DFT results

Na3Co2MnO6 in C2/m / r2SCAN+U shifted to the HSE06 gap / refractive index at 589 nm (at 8° from c): 1.97 / refractive index at 589 nm (at 13° from a): 2.22 / refractive index at 589 nm (at 7° from b): 2.26
Rb2BeGeO4 in Fddd / r2SCAN shifted to the HSE06 gap / refractive index at 589 nm (along a): 1.66 / refractive index at 589 nm (along b): 1.61 / refractive index at 589 nm (along c): 1.60
K2PmSmTe4 in P2/m / r2SCAN+rVV10 shifted to the HSE06 gap / refractive index at 589 nm (perpendicular to the ab plane): 2.63 / refractive index at 589 nm (along b): 2.99 / refractive index at 589 nm (along a): 2.99
Pb4Te3I2 in C2/m / r2SCAN shifted to the HSE06 gap with spin–orbit coupling / refractive index at 589 nm (along b): 4.08 / refractive index at 589 nm (at 5° from a): 4.01 / refractive index at 589 nm (nearly perpendicular to the ab plane): 4.56
Na2PuS3 in C2/m / r2SCAN shifted to the HSE06 gap / refractive index at 589 nm (nearly perpendicular to the ab plane): 2.43 / refractive index at 589 nm (along b): 2.86 / refractive index at 589 nm (at 8° from a): 3.31
Ba2AsAt in R-3m / r2SCAN+rVV10 shifted to the HSE06 gap / refractive index at 589 nm (across c): 2.86 / refractive index at 589 nm (along c): 2.81
Mg2CoWO6 in P21/c / r2SCAN+U shifted to the HSE06 gap / refractive index at 589 nm (at 15° from c): 2.21 / refractive index at 589 nm (at 19° from a): 2.30 / refractive index at 589 nm (along b): 2.30
AcVO4 in I41/amd / r2SCAN shifted to the HSE06 gap / refractive index at 589 nm (across c): 1.94 / refractive index at 589 nm (along c): 2.11
K3NaNp2O9 in P-3m1 / r2SCAN shifted to the HSE06 gap / refractive index at 589 nm (across c): 2.14 / refractive index at 589 nm (along c): 2.16
Pb2Bi2S5 in P-3m1 / r2SCAN shifted to the HSE06 gap with spin–orbit coupling / refractive index at 589 nm (across c): 4.91 / refractive index at 589 nm (along c): 4.74
Na3Ag3Sb2 in R-3m / r2SCAN+rVV10 shifted to the HSE06 gap / refractive index at 589 nm (across c): 3.97 / refractive index at 589 nm (along c): 5.38
Li4Mo5O17 in P-1 / r2SCAN shifted to the HSE06 gap / refractive index at 589 nm (at 45° from a): 2.10 / refractive index at 589 nm (at 31° from c): 2.20 / refractive index at 589 nm (at 18° from b): 2.30
Ba2BiAt in R-3m / r2SCAN shifted to the HSE06 gap with spin–orbit coupling / refractive index at 589 nm (across c): 2.70 / refractive index at 589 nm (along c): 3.06
Li4CuI5 in R3m / r2SCAN+rVV10 shifted to the HSE06 gap / refractive index at 589 nm (across c): 1.92 / refractive index at 589 nm (along c): 1.90
LiAgMoCl6 in P-31c / r2SCAN+U shifted to the HSE06 gap / refractive index at 589 nm (across c): 2.23 / refractive index at 589 nm (along c): 2.31
WS2 in P-6m2 / r2SCAN+rVV10 shifted to the HSE06 gap / refractive index at 589 nm (across c): 4.15 / refractive index at 589 nm (along c): 2.90 [experimental value: WS2 (P63/mmc): refractive index 3.75 (at 1550 nm, in the basal plane, spectroscopic ellipsometry); WS2 (layered, uniaxial, P63/mmc): refractive index 2.44 (at 1550 nm, along c, spectroscopic ellipsometry)]
C9H16N2O3 in P-1 / r2SCAN+rVV10 shifted to the HSE06 gap / refractive index at 589 nm (at 52° from a): 1.54 / refractive index at 589 nm (at 38° from a): 1.67 / refractive index at 589 nm (at 37° from b): 1.69
Cs3KNp2Se6 in C2/m / r2SCAN+rVV10 shifted to the HSE06 gap / refractive index at 589 nm (at 20° from c): 2.36 / refractive index at 589 nm (at 17° from b): 2.46 / refractive index at 589 nm (nearly perpendicular to the bc plane): 2.83
Cs3Ce2ScS6 in C2/m / r2SCAN+rVV10 shifted to the HSE06 gap / refractive index at 589 nm (perpendicular to the ab plane): 2.06 / refractive index at 589 nm (along a): 2.14 / refractive index at 589 nm (along b): 2.14
CaIn2O4 in Cmcm / r2SCAN shifted to the HSE06 gap / refractive index at 589 nm (along a): 2.04 / refractive index at 589 nm (along b): 2.04 / refractive index at 589 nm (along c): 2.01
K3Sc(PO4)2 in P-3 / r2SCAN shifted to the HSE06 gap / refractive index at 589 nm (across c): 1.65 / refractive index at 589 nm (along c): 1.63
C16H19ClO2S in P-1 / r2SCAN+rVV10 shifted to the HSE06 gap / refractive index at 589 nm (at 40° from c): 1.60 / refractive index at 589 nm (at 11° from b): 1.81 / refractive index at 589 nm (at 36° from a): 1.91
C4H10O in P1 / r2SCAN+rVV10 shifted to the HSE06 gap / refractive index at 589 nm (at 42° from b): 1.54 / refractive index at 589 nm (at 8° from a): 1.56 / refractive index at 589 nm (at 51° from b): 1.57
TlAgNpCl6 in P-31c / r2SCAN+rVV10 shifted to the HSE06 gap / refractive index at 589 nm (across c): 1.95 / refractive index at 589 nm (along c): 1.93
6R-PbI2 in R-3m / r2SCAN shifted to the HSE06 gap with spin–orbit coupling / refractive index at 589 nm (across c): 3.04 / refractive index at 589 nm (along c): 2.79 [experimental value: PbI2 (P-3m1): refractive index 2.8 (at 589 nm, in the basal plane), refractive index 2.13 (at 589 nm, along c)]
Cs3NaW2O8 in P-3m1 / r2SCAN shifted to the HSE06 gap / refractive index at 589 nm (across c): 1.76 / refractive index at 589 nm (along c): 1.79
CaFe3F9 in P21/m / r2SCAN+U shifted to the HSE06 gap / refractive index at 589 nm (along b): 1.56 / refractive index at 589 nm (at 31° from c): 1.56 / refractive index at 589 nm (at 35° from a): 1.62
K2RhBr5 in Cmcm / r2SCAN+rVV10 shifted to the HSE06 gap / refractive index at 589 nm (along a): 2.14 / refractive index at 589 nm (along b): 2.17 / refractive index at 589 nm (along c): 3.02
CuAs2O4 in P42/mbc / r2SCAN shifted to the HSE06 gap / refractive index at 589 nm (across c): 1.89 / refractive index at 589 nm (along c): 2.00 [experimental value: refractive index 1.9 (trippkeite, at 589 nm, in the basal plane), refractive index 2.12 (trippkeite, at 589 nm, along c)]
Ba2In5As5 in Pnma / r2SCAN+rVV10 shifted to the HSE06 gap / refractive index at 589 nm (along a): 4.34 / refractive index at 589 nm (along b): 4.13 / refractive index at 589 nm (along c): 4.41
Cs2Cu(SeO3)2 in C2/m / r2SCAN shifted to the HSE06 gap / refractive index at 589 nm (at 61° from c): 1.71 / refractive index at 589 nm (at 29° from a): 1.75 / refractive index at 589 nm (along b): 1.91
Ba3NdRu2O9 in P63/m / r2SCAN shifted to the HSE06 gap / refractive index at 589 nm (across c): 2.22 / refractive index at 589 nm (along c): 2.73